Table 7. First ionization potential of some elements
Element	IE (eV)
actinium	5.38
thorium	6.31
uranium	6.19
neptunium	6.27